Simulation summary

| Crystal | Space group | observed | Theory | Result |
|---|---|---|---|---|
| 1T-TiTe2 | P-3m1 | volume = 26.76 Å³/atom (diffraction) | HSE06+D3(BJ) | cell volume per atom 24 A^3/atom |
| Ir3Ru3V2 | P-6m2, No. 187 | - | DFT (r2SCAN) | 11 component of the elastic stiffness tensor in Voigt notation 560 GPa; 12 component of the elastic stiffness tensor in Voigt notation 202 GPa; 13 component of the elastic stiffness tensor in Voigt notation 197 GPa; 33 component of the elastic stiffness tensor in Voigt notation 612 GPa; 44 component of the elastic stiffness tensor in Voigt notation 156 GPa |